Within DFT (r2SCAN), HfPd5Au6 (Immm) is found to have a convex hull distance ΔE_hull of 57 meV per atom, an E_coh per atom of 4.27 eV/atom, a N(EF) of 0.38 per eV per atom, a band value of the electronic specific heat coefficient of 10.8 mJ/(mol K²), a volumetric mass density of 15.87 g/cm³ and a formation energy with SOC of -0.329 eV/atom.
RuCa3O6 (P21/c) was studied in DFT (r2SCAN), where its entropy of lattice vibrations at 50 K equals 11 J/(mol K), its entropy of lattice vibrations at 100 K equals 48 J/(mol K), its entropy of lattice vibrations at 200 K equals 132 J/(mol K), its entropy of lattice vibrations at 298 K equals 205 J/(mol K), its entropy of lattice vibrations at 600 K equals 359 J/(mol K) and its entropy of lattice vibrations at 1000 K equals 482 J/(mol K).
AuCaSb (P63mc) was studied in DFT (r2SCAN), where its convex hull distance ΔE_hull equals 0.0 meV per atom, its E_coh per atom equals 3.61 eV/atom, its N(EF) equals 0.02 per eV per atom, its band value of the electronic specific heat coefficient equals 0.18 mJ/(mol K²), its volumetric mass density equals 7.90 g/cm³ and its formation energy with SOC equals -0.930 eV/atom.
Within PBEsol+DMFT, TiHf2Si2 (P4/mbm) is found to have a Sommerfeld coefficient of 10.965 mJ/(mol K²).
Al5Ni2PtCo2 (P4/mmm) was studied in PBEsol+DMFT, where its Sommerfeld coefficient equals 12.94 mJ/(mol K²).
Within DFT (r2SCAN), Au2PrSi2 (I4/mmm) (remark: 4f levels left out) is found to have a convex hull distance ΔE_hull of 0.0 meV per atom, a N(EF) of 0.24 per eV per atom, a band value of the electronic specific heat coefficient of 2.85 mJ/(mol K²), a volumetric mass density of 10.22 g/cm³ and a formation energy with SOC of -0.657 eV/atom.
Within DFT (r2SCAN), GaSr2BaO4F (I4/mcm) is found to have a constant-volume heat capacity at 50 K of 41.4 J/(mol K), a constant-volume heat capacity at 100 K of 105.3 J/(mol K), a constant-volume heat capacity at 200 K of 166.5 J/(mol K), a constant-volume heat capacity at 298 K of 191.7 J/(mol K), a constant-volume heat capacity at 600 K of 215.1 J/(mol K) and a constant-volume heat capacity at 1000 K of 220.5 J/(mol K).
Within DFT (r2SCAN), In3AuTi4 (P4/mmm) is found to have a convex hull distance ΔE_hull of 21 meV per atom, an E_coh per atom of 3.98 eV/atom, a N(EF) of 0.56 per eV per atom, a band value of the electronic specific heat coefficient of 10.56 mJ/(mol K²), a volumetric mass density of 8.21 g/cm³ and a formation energy with SOC of -0.324 eV/atom.
Within PBEsol+DMFT at 600 K, paramagnetic, RhSr2O4 (I4/mmm) is found to have a correlation-induced mass enhancement calculated with DMFT of 1.53, a γ_DMFT per f.u. of 18.1 mJ/(mol K²), a DMFT local moment μ_loc (instantaneous) of 1.374 Bohr magnetons, a long-lived local magnetic moment (DMFT) of 0.42 Bohr magnetons and a charge gap of the paramagnetic DMFT solution of 0.0 eV. Experiment gives RhSr2O4 (I41/acd) a Sommerfeld coefficient of 17.71 mJ/(mol K²) (from 1.5 to 7 K, from the heat capacity, on a single crystal).
AlPdAg7 (Imm2) was studied in PBEsol+DMFT, where its Sommerfeld coefficient equals 7.209 mJ/(mol K²).
Within DFT (r2SCAN), NiScGe2 (R-3m) is found to have a convex hull distance ΔE_hull of 72 meV per atom, an E_coh per atom of 4.68 eV/atom, a N(EF) of 0.36 per eV per atom, a band value of the electronic specific heat coefficient of 3.36 mJ/(mol K²) and a volumetric mass density of 6.43 g/cm³.
Within PBEsol+DMFT, MgPd5Ag2 (I4/mmm) is found to have a Sommerfeld coefficient of 7.728 mJ/(mol K²).
Y2Au2Al (P4/mbm) was studied in DFT (r2SCAN), where its convex hull distance ΔE_hull equals 100 meV per atom, its E_coh per atom equals 4.55 eV/atom, its N(EF) equals 0.65 per eV per atom, its band value of the electronic specific heat coefficient equals 7.70 mJ/(mol K²), its volumetric mass density equals 8.81 g/cm³ and its formation energy with SOC equals -0.845 eV/atom.
Within PBEsol+DMFT, NiSc2Mg2 (Fmmm) is found to have a Sommerfeld coefficient of 7.265 mJ/(mol K²).
Within DFT (r2SCAN), GaNi2Mg (Fm-3m) is found to have a convex hull distance ΔE_hull of 42 meV per atom, an E_coh per atom of 3.77 eV/atom, a N(EF) of 0.56 per eV per atom, a band value of the electronic specific heat coefficient of 5.28 mJ/(mol K²) and a volumetric mass density of 7.01 g/cm³.
Within r²SCAN with the coupling to phonons, AlMoB MAB phase (Cmcm) is found to have a r2SCAN electronic specific heat coefficient γ, including any spin-orbit correction of 1.96 mJ/(mol K²). Experimentally, AlMoB (Cmcm) has a Sommerfeld coefficient of 1.941 mJ/(mol K²) (from the low-temperature heat capacity, on a polycrystal).
Within DFT (r2SCAN), β-FeB (Pnma) is found to have a constant-volume heat capacity at 50 K of 2.2 J/(mol K), a constant-volume heat capacity at 100 K of 11.4 J/(mol K), a constant-volume heat capacity at 200 K of 26.6 J/(mol K), a constant-volume heat capacity at 298 K of 35.6 J/(mol K), a constant-volume heat capacity at 600 K of 45.2 J/(mol K) and a constant-volume heat capacity at 1000 K of 48.2 J/(mol K). When FeB (Pnma) is measured, the heat capacity is 50.2 J/(mol K) (orthorhombic, 298.15 K).
Cr4WHf (F-43m) was studied in DFT (r2SCAN), where its convex hull distance ΔE_hull equals 213 meV per atom, its E_coh per atom equals 4.54 eV/atom, its N(EF) equals 0.80 per eV per atom, its band value of the electronic specific heat coefficient equals 11.34 mJ/(mol K²), its volumetric mass density equals 11.51 g/cm³ and its formation energy with SOC equals 0.172 eV/atom.
Within r²SCAN, harmonic, at constant volume, η-Hf3N2 is found to have a r2SCAN harmonic phonon heat capacity at 298 K of 103.5 J/(mol K).
Cu4IrTi (F-43m) was studied in PBEsol+DMFT, where its Sommerfeld coefficient equals 15.624 mJ/(mol K²).
Within DFT (r2SCAN), Mo3V2Nb2 (C2/m) is found to have a convex hull distance ΔE_hull of 54 meV per atom, an E_coh per atom of 5.65 eV/atom, a N(EF) of 0.73 per eV per atom, a band value of the electronic specific heat coefficient of 12.11 mJ/(mol K²) and a volumetric mass density of 8.78 g/cm³.
Within PBEsol+DMFT, SnCuNi2 (I4/mmm) is found to have a Sommerfeld coefficient of 8.656 mJ/(mol K²).
Within DFT (r2SCAN), RhMgAgF6 (P-31c) is found to have an entropy of lattice vibrations at 50 K of 25.2 J/(mol K), an entropy of lattice vibrations at 100 K of 70.2 J/(mol K), an entropy of lattice vibrations at 200 K of 155.7 J/(mol K), an entropy of lattice vibrations at 298 K of 225.0 J/(mol K), an entropy of lattice vibrations at 600 K of 366.3 J/(mol K) and an entropy of lattice vibrations at 1000 K of 477.9 J/(mol K).
MgBeTe2 (I-42d) was studied in r²SCAN+rVV10, harmonic, where its upper edge divided by lower edge of the lowest-frequency gap in the r2SCAN phonon spectrum (set to 1 without a gap) equals 1.62, its zero-point energy (r2SCAN) equals 39.8 meV per atom and its vibrational entropy S_vib at 298 K (r2SCAN) equals 128.8 J/(mol K).